Calculated properties

compound, symmetry, case, method, result, experiment
chalcopyrite MgSiAs2, I-42d, -, r²SCAN, mass density 3.59 g/cm³; E_compound − E_competing phases -21 meV atom⁻¹; cohesive energy of the solid 3.45 eV atom⁻¹, -
KCuCoF7, Imma, -, r2SCAN+U, mass density 3.53 g/cm³; E_compound − E_competing phases 12 meV atom⁻¹, -
BaScGeH, P-6m2, -, GGA-PBEsol, volume 21.9 Å^3/atom, -
IrPS, Pca21, -, HSE06, volume 14.9 Å^3/atom, -
tetragonal LaVO4, I41/amd, -, GGA-PBEsol, B0 116 GPa, "LaVO4 (I41/amd): bulk modulus = 93 GPa (nanostructure, high-pressure XRD)"
LiCuClBr, Pm, 1 + 1 superlattice, GGA-PBEsol, mass density 3.669 g/cm³; nearest-neighbor distance averaged over all atoms 2.342 Å; a-axis lattice constant 6.363 Å; b 3.913 Å; c lattice constant 6.754 Å; conventional-cell β 90.23 degrees, -
sodium germanate, Cmc21, gap: G0W0, the Bethe-Salpeter equation (on r2SCAN's bands), "BSE binding energy of the lowest singlet exciton 1.130 eV; energy of the first bright exciton relative to the lowest singlet exciton 0.000 meV; offset above S1 of the lowest singlet exciton that is not optically dark 0.000 meV; total oscillator strength density of the lowest-lying bright exciton 0.33 per nm³; f_osc (first bright exciton, optimal polarization) 1.0 per nm³; singlet–triplet exchange splitting of the lowest exciton 324.8 meV", -
WTeO5, P4, -, r²SCAN, calculated minimum direct band gap 2.62 eV, -
Mg2NI, Pna21, -, r²SCAN, net spin moment 0.00 μB/atom, -
MgSeI6, P312, -, optB86b-vdW, net spin moment 0.00 μB/atom, -
K2BrCl, P4/mmm, -, HSE06, calculated bandgap 5.90 eV, -
NaAlV2O7, P21/c, -, r²SCAN, static dielectric constant ε0 9.1, -
CuIr, P-3m1, -, GGA-PBEsol, electrical resistivity at 300 K 11.1 uOhm cm, -
BaAtI, P4/nmm, -, G0W0 with spin-orbit coupling, calculated bandgap 3.99 eV, -
A15 triniobium tin, Pm-3n, -, revPBE, volume 19.2 Å^3/atom, volume = 18.49 Å³/atom (diffraction)
cobalt(II) hexafluorosilicate, R-3, "double counting: following, kelvin: 1200", PBEsol+DMFT at 1200 K, magnetic-ion contribution to the states at the poorer edge of the DMFT gap (0 if there is no gap or a wide band sets it) 85 %, -
Tm2CO, R-3m, -, r²SCAN, mass density 10.59 g/cm³; E_compound − E_competing phases 8 meV atom⁻¹; electronic density of states at the Fermi level N(EF) 0.02 per eV per atom, -
Mn3Fe6Al3C2, P4/mmm, -, r²SCAN, rms Fermi velocity 1.76 10⁵ m/s; difference in squared plasma frequency (majority spin minus minority spin) 1.8 eV², -
Ge2SiC, P-4m2, "+3% biaxial strain in the (001) plane, other dimensions held", r²SCAN, density of states within about 0.2 eV of the Fermi energy 0.041 states/eV per atom; strain energy Es 22.07 meV atom⁻¹; average of the two in-plane principal stresses (tension taken as positive) 6.853 GPa, -
Ag3AsSe3, R3c, -, GGA-PBE, mass density 6.02 g/cm³; E_compound − E_competing phases 11 meV atom⁻¹; cohesive energy of the solid 2.73 eV atom⁻¹, -
BaLu3O4N, Cmc21, -, GGA-PBE, mass density 9.09 g/cm³; E_compound − E_competing phases 43 meV atom⁻¹; cohesive energy of the solid 6.45 eV atom⁻¹, -
W2Mo, I4/mmm, -, GGA-PBEsol, "lowest zone-center optical phonon frequency (negative if imaginary) 149.2 cm⁻¹; ρab (phonon-limited, 300 K) 5.499 uOhm cm; c-axis ρe-ph at 300 K 5.593 uOhm cm; electron-phonon interaction constant lambda 0.328; electronic mean free path at T = 300 K 14.98 nm", -
SbAsOS2, P21/c, -, r²SCAN, mh* along the lightest direction 0.76 mₑ; mh* along the heaviest direction 7.73 mₑ; hole density-of-states effective mass 2.61 mₑ; splitting between the top two valence bands at the VBM 0.00 eV; minimum VB1–VB2 splitting over states near the VBM 0.00 eV; absolute VBM offset between spin channels 0.00 eV, -
mitrofanovite Pt3Te4, -, -, GGA-PBE, net spin moment 0.00 μB/atom, -